Simulation summary

According to r²SCAN, Al₆Fe₆Tm [Immm, #71] has a formation enthalpy of -0.34 eV per atom.
At the r2SCAN+U shifted to the HSE06 gap level, Zn2V3O8 [P-1] shows a theoretical excess of the optical onset over the energy gap of 0.11 eV, a lowest photon energy with direct absorption coefficient α<sub>dir</sub> ≥ 10 μm⁻¹ of 4.25 eV, a direct absorption coefficient at 589 nm of 0.00 per μm and a limiting efficiency of a 0.5-micrometre-thick solar cell based on the direct absorption spectrum of 8.2 %.
At the r²SCAN level, a (100)-oriented Nb<sub>2</sub>Pd surface [Fmmm] (7.2 Å film) shows a work function Φ of 3.76 eV.
At the r²SCAN level, Fe2VSi [Fm-3m] shows an atomic volume of 11.2 A^3/atom. When it is measured, the volume is 11.15 Å³/atom (diffraction).
At the r²SCAN level, Ag2CuAlO4 [P2/m] shows an elastic stiffness C11 of 266 GPa, an elastic stiffness C12 of 85.5 GPa, an elastic stiffness C13 of 85.8 GPa, an elastic stiffness C22 of 271 GPa, an elastic stiffness C23 of 82.9 GPa and an elastic stiffness C33 of 463 GPa.
At the HSE06 + spin-orbit coupling level, valence-band holes in Ba<sub>2</sub>Ca<sub>2</sub>As<sub>2</sub>O [I4/mmm] shows an absolute Seebeck coefficient S(T = 900 K) at doping level N = 1e+18 cm⁻³ of 540 μV/K, an absolute Seebeck coefficient S(T = 900 K) at doping level N = 1e+19 cm⁻³ of 357 μV/K, an absolute Seebeck coefficient S(T = 900 K) at doping level N = 1e+20 cm⁻³ of 184 μV/K and an absolute Seebeck coefficient S(T = 900 K) at doping level N = 1e+21 cm⁻³ of 93 μV/K.
At the HSE06 level, GaAlN<sub>2</sub> [P-4m2] (at 10 GPa) shows a theoretical min. direct gap of 4.420 eV.
According to r2SCAN shifted to the HSE06 gap, β-trilithium nitride has a n<sub>⊥c</sub> (λ = 589 nm) of 2.18 and an index of refraction along c at a wavelength of 589 nm of 2.36. Measurements on Li3N (P6/mmm) find a refractive index of 2.12 (at 589 nm, only one index listed).
According to r2SCAN+U+rVV10, MnSnVO<sub>6</sub> [P2/c] (remark: the magnetic order is undecided) has a largest local moment of 3.98 Bohr magnetons, a spontaneous magnetization of 0.50 T and an energetic preference for ferromagnetism over the lowest-lying alternative ordering of 1 meV per magnetic atom.
According to r2SCAN+rVV10, SrO (100) on top of KF (100) has a W<sub>sep</sub> of 0.925 J/m2, a d<sub>min</sub> (film–substrate) of 2.59 angstrom and an interface dipole potential of 0.852 eV.
At the r²SCAN level, MgCdGe<sub>2</sub>P<sub>4</sub> [I-4] (at 300 K) shows an a-axis κ<sub>ph</sub> within one 100 nm crystallite of 5.2 W/(m·K), a phonon thermal conductivity in the b direction inside one 100 nm grain of 5.2 W/(m·K) and a κ<sub>L</sub> along c in a single 100 nm grain of 4.5 W/(m·K).
According to HSE06, cadmium(II) sulfide [P4<sub>2</sub>/mnm] (-3.6% uniaxial strain along [110], other dimensions held) has a theoretical min. direct gap of 2.022 eV. In the lab, unstrained CdS (wurtzite, P63mc) shows a band gap of 2.42 eV (at Γ).